Computed values

Crystal & Symmetry & Case & Theory & Mean atomic volume [Å^3/atom] & measured \\
\hline
Cu$_{2}$ZnO$_{2}$ & P4$_{1}$2$_{1}$2 & - & r2SCAN meta-GGA & 12 & - \\
rhombohedral aluminum carbide & - & - & PET-MAD-S 1.6 (machine-learned potential) & 12 & volume 11.42 Å³/atom (diffraction) \\
VReSi4 & Cmmm & - & r2SCAN meta-GGA & 13 & - \\
CsCl-type cesium bromide & - & pressurized to 4 GPa & DFT (PBE) & 35 & - \\